Calculated properties

1. tetragonal Ta2WB2 (P4/mbm): r2SCAN meta-GGA (remark: metallic, and in good metals electrons carry most of the heat) Wiedemann–Franz estimate of κe at T = 300 K 37 W m⁻¹ K⁻¹, B/G ratio 1.37, longitudinal wave velocity 6.24 km/s, shear-wave speed cs 3.80 km/s, average acoustic velocity 4.20 km/s, Debye temperature (ΘD) 543 K, minimum lattice thermal conductivity 1.5 W m⁻¹ K⁻¹
2. hexagonal YIr2Al3 (P6/mmm): r2SCAN meta-GGA (remark: metallic, and in good metals electrons carry most of the heat) Wiedemann–Franz estimate of κe at T = 300 K 34 W m⁻¹ K⁻¹, B/G ratio 1.84, longitudinal wave velocity 5.45 km/s, shear-wave speed cs 3.06 km/s, average acoustic velocity 3.41 km/s, Debye temperature (ΘD) 394 K, minimum lattice thermal conductivity 0.97 W m⁻¹ K⁻¹
3. orthorhombic La3SnO (Imm2): r2SCAN+rVV10 (remark: metallic, and in good metals electrons carry most of the heat) carrier thermal conductivity LσT at 300 K calculated with PBEsol 6.4 W m⁻¹ K⁻¹, B/G ratio 2.33, longitudinal wave velocity 3.66 km/s, shear-wave speed cs 1.91 km/s, average acoustic velocity 2.14 km/s, Debye temperature (ΘD) 210 K, minimum lattice thermal conductivity 0.45 W m⁻¹ K⁻¹
4. tetragonal LaPt2Zn2 (P4/mmm): r2SCAN meta-GGA (remark: metallic, and in good metals electrons carry most of the heat) Wiedemann–Franz estimate of κe at T = 300 K 36 W m⁻¹ K⁻¹, B/G ratio 3.66, longitudinal wave velocity 3.83 km/s, shear-wave speed cs 1.71 km/s, average acoustic velocity 1.93 km/s, Debye temperature (ΘD) 214 K, minimum lattice thermal conductivity 0.56 W m⁻¹ K⁻¹
5. tetragonal LaNi2B2C (I4/mmm): r2SCAN meta-GGA (remark: metallic, and in good metals electrons carry most of the heat) Wiedemann–Franz estimate of κe at T = 300 K 43 W m⁻¹ K⁻¹, B/G ratio 2.50, longitudinal wave velocity 6.22 km/s, shear-wave speed cs 3.18 km/s, average acoustic velocity 3.56 km/s, Debye temperature (ΘD) 468 K, minimum lattice thermal conductivity 1.4 W m⁻¹ K⁻¹; vs experiment: Debye temperature = 495 K (calorimetric, specific heat)
6. orthorhombic V4C3 (Cmmm): r2SCAN meta-GGA (remark: metallic, and in good metals electrons carry most of the heat) Wiedemann–Franz estimate of κe at T = 300 K 25 W m⁻¹ K⁻¹, B/G ratio 1.53, longitudinal wave velocity 9.13 km/s, shear-wave speed cs 5.39 km/s, average acoustic velocity 5.97 km/s, Debye temperature (ΘD) 829 K, minimum lattice thermal conductivity 2.4 W m⁻¹ K⁻¹
7. hexagonal ScNi2Ge (P63/mmc): r2SCAN meta-GGA (remark: metallic, and in good metals electrons carry most of the heat) carrier thermal conductivity LσT at 300 K calculated with PBEsol 49 W m⁻¹ K⁻¹, B/G ratio 1.97, longitudinal wave velocity 5.92 km/s, shear-wave speed cs 3.26 km/s, average acoustic velocity 3.63 km/s, Debye temperature (ΘD) 447 K, minimum lattice thermal conductivity 1.2 W m⁻¹ K⁻¹
8. TiAuZnGa (Pmmm): r2SCAN meta-GGA (remark: metallic, and in good metals electrons carry most of the heat) Wiedemann–Franz estimate of κe at T = 300 K 45 W m⁻¹ K⁻¹, B/G ratio 2.22, longitudinal wave velocity 4.58 km/s, shear-wave speed cs 2.43 km/s, average acoustic velocity 2.72 km/s, Debye temperature (ΘD) 324 K, minimum lattice thermal conductivity 0.84 W m⁻¹ K⁻¹
9. hexagonal Sc3PtGa5 (P-62m): r2SCAN meta-GGA (remark: metallic, and in good metals electrons carry most of the heat) Wiedemann–Franz estimate of κe at T = 300 K 26 W m⁻¹ K⁻¹, B/G ratio 1.50, longitudinal wave velocity 5.38 km/s, shear-wave speed cs 3.19 km/s, average acoustic velocity 3.54 km/s, Debye temperature (ΘD) 406 K, minimum lattice thermal conductivity 0.97 W m⁻¹ K⁻¹
10. tetragonal Zr2NiPdCu2In2 (P-4m2): r2SCAN meta-GGA (remark: metallic, and in good metals electrons carry most of the heat) Wiedemann–Franz estimate of κe at T = 300 K 24 W m⁻¹ K⁻¹, B/G ratio 2.77, longitudinal wave velocity 4.85 km/s, shear-wave speed cs 2.40 km/s, average acoustic velocity 2.69 km/s, Debye temperature (ΘD) 315 K, minimum lattice thermal conductivity 0.83 W m⁻¹ K⁻¹
11. cubic TiPtCu4 (F-43m): r2SCAN meta-GGA (remark: metallic, and in good metals electrons carry most of the heat) Wiedemann–Franz estimate of κe at T = 300 K 30 W m⁻¹ K⁻¹, B/G ratio 2.48, longitudinal wave velocity 5.17 km/s, shear-wave speed cs 2.65 km/s, average acoustic velocity 2.97 km/s, Debye temperature (ΘD) 379 K, minimum lattice thermal conductivity 1.1 W m⁻¹ K⁻¹
12. Cu2Sb-type MnAlGe (P4/nmm), temp. 300 K: r2SCAN meta-GGA (remark: metallic, and in good metals electrons carry most of the heat; the lattice part leaves out scattering by electrons, so may be too high) carrier thermal conductivity LσT at 300 K calculated with PBEsol 17 W m⁻¹ K⁻¹, κph 11 W m⁻¹ K⁻¹, phonon thermal conductivity of the isotopically pure crystal 11 W m⁻¹ K⁻¹, polycrystalline lattice thermal conductivity (100 nm grain size) 6.7 W m⁻¹ K⁻¹, phonon thermal diffusivity Dph 4.3 mm²/s, isochoric heat capacity per unit volume 2.53 MJ/(m³ K), mode-heat-capacity-weighted average anharmonic linewidth as a percentage of frequency 1.0
13. tetragonal YPd6Sb (P4/mmm): r2SCAN meta-GGA (remark: metallic, and in good metals electrons carry most of the heat) carrier thermal conductivity LσT at 300 K calculated with PBEsol 21 W m⁻¹ K⁻¹, B/G ratio 3.54, longitudinal wave velocity 4.40 km/s, shear-wave speed cs 2.00 km/s, average acoustic velocity 2.25 km/s, Debye temperature (ΘD) 262 K, minimum lattice thermal conductivity 0.72 W m⁻¹ K⁻¹
14. Y2Rh2CuSi3 (Amm2): r2SCAN meta-GGA (remark: metallic, and in good metals electrons carry most of the heat) Wiedemann–Franz estimate of κe at T = 300 K 30 W m⁻¹ K⁻¹, B/G ratio 1.62, longitudinal wave velocity 6.31 km/s, shear-wave speed cs 3.67 km/s, average acoustic velocity 4.07 km/s, Debye temperature (ΘD) 471 K, minimum lattice thermal conductivity 1.1 W m⁻¹ K⁻¹
15. tetragonal Nb2W (I4/mmm): r2SCAN meta-GGA (remark: metallic, and in good metals electrons carry most of the heat) Wiedemann–Franz estimate of κe at T = 300 K 61 W m⁻¹ K⁻¹, B/G ratio 4.84, longitudinal wave velocity 4.76 km/s, shear-wave speed cs 1.91 km/s, average acoustic velocity 2.17 km/s, Debye temperature (ΘD) 250 K, minimum lattice thermal conductivity 0.72 W m⁻¹ K⁻¹
16. B20 PdAl, temp. 300 K: r2SCAN meta-GGA (remark: metallic, and in good metals electrons carry most of the heat; the lattice part leaves out scattering by electrons, so may be too high) Wiedemann–Franz estimate of κe at T = 300 K 55 W m⁻¹ K⁻¹, κph 7.6 W m⁻¹ K⁻¹, phonon thermal conductivity of the isotopically pure crystal 7.7 W m⁻¹ K⁻¹, polycrystalline lattice thermal conductivity (100 nm grain size) 4.6 W m⁻¹ K⁻¹, phonon thermal diffusivity Dph 2.9 mm²/s, isochoric heat capacity per unit volume 2.63 MJ/(m³ K), mode-heat-capacity-weighted average anharmonic linewidth as a percentage of frequency 1.6
17. hexagonal Ti2MoB6 (P6/mmm): r2SCAN meta-GGA (remark: metallic, and in good metals electrons carry most of the heat) carrier thermal conductivity LσT at 300 K calculated with PBEsol 63 W m⁻¹ K⁻¹, B/G ratio 1.17, longitudinal wave velocity 10.4 km/s, shear-wave speed cs 6.59 km/s, average acoustic velocity 7.25 km/s, Debye temperature (ΘD) 1056 K, minimum lattice thermal conductivity 3.1 W m⁻¹ K⁻¹
18. tetragonal GaZrSe (P4/nmm): r2SCAN meta-GGA (remark: metallic, and in good metals electrons carry most of the heat) Wiedemann–Franz estimate of κe at T = 300 K 22 W m⁻¹ K⁻¹, B/G ratio 2.26, longitudinal wave velocity 4.98 km/s, shear-wave speed cs 2.62 km/s, average acoustic velocity 2.93 km/s, Debye temperature (ΘD) 325 K, minimum lattice thermal conductivity 0.79 W m⁻¹ K⁻¹
19. cubic YRh3C (Pm-3m): r2SCAN meta-GGA (remark: metallic, and in good metals electrons carry most of the heat) Wiedemann–Franz estimate of κe at T = 300 K 29 W m⁻¹ K⁻¹, B/G ratio 2.59, longitudinal wave velocity 5.82 km/s, shear-wave speed cs 2.94 km/s, average acoustic velocity 3.30 km/s, Debye temperature (ΘD) 404 K, minimum lattice thermal conductivity 1.1 W m⁻¹ K⁻¹
20. Y3RhIn5 (P-62m): r2SCAN meta-GGA (remark: metallic, and in good metals electrons carry most of the heat) Wiedemann–Franz estimate of κe at T = 300 K 27 W m⁻¹ K⁻¹, B/G ratio 1.62, longitudinal wave velocity 4.38 km/s, shear-wave speed cs 2.55 km/s, average acoustic velocity 2.83 km/s, Debye temperature (ΘD) 292 K, minimum lattice thermal conductivity 0.63 W m⁻¹ K⁻¹
21. orthorhombic YMnC2 (Cmcm): r2SCAN meta-GGA (remark: metallic, and in good metals electrons carry most of the heat) carrier thermal conductivity LσT at 300 K calculated with PBEsol 22 W m⁻¹ K⁻¹, B/G ratio 1.46, longitudinal wave velocity 7.59 km/s, shear-wave speed cs 4.54 km/s, average acoustic velocity 5.02 km/s, Debye temperature (ΘD) 651 K, minimum lattice thermal conductivity 1.8 W m⁻¹ K⁻¹
22. BaPt2In2 (I4/mmm): r2SCAN meta-GGA (remark: metallic, and in good metals electrons carry most of the heat) Wiedemann–Franz estimate of κe at T = 300 K 38 W m⁻¹ K⁻¹, B/G ratio 4.06, longitudinal wave velocity 3.27 km/s, shear-wave speed cs 1.41 km/s, average acoustic velocity 1.59 km/s, Debye temperature (ΘD) 164 K, minimum lattice thermal conductivity 0.40 W m⁻¹ K⁻¹
23. hexagonal La3CoAl3Si2 (P-62m): r2SCAN meta-GGA (remark: metallic, and in good metals electrons carry most of the heat) Wiedemann–Franz estimate of κe at T = 300 K 11 W m⁻¹ K⁻¹, B/G ratio 1.65, longitudinal wave velocity 5.12 km/s, shear-wave speed cs 2.96 km/s, average acoustic velocity 3.29 km/s, Debye temperature (ΘD) 351 K, minimum lattice thermal conductivity 0.79 W m⁻¹ K⁻¹
24. Sc5SiSe4 (I4/m): r2SCAN meta-GGA (remark: metallic, and in good metals electrons carry most of the heat) Wiedemann–Franz estimate of κe at T = 300 K 26 W m⁻¹ K⁻¹, B/G ratio 1.62, longitudinal wave velocity 5.75 km/s, shear-wave speed cs 3.35 km/s, average acoustic velocity 3.71 km/s, Debye temperature (ΘD) 404 K, minimum lattice thermal conductivity 0.92 W m⁻¹ K⁻¹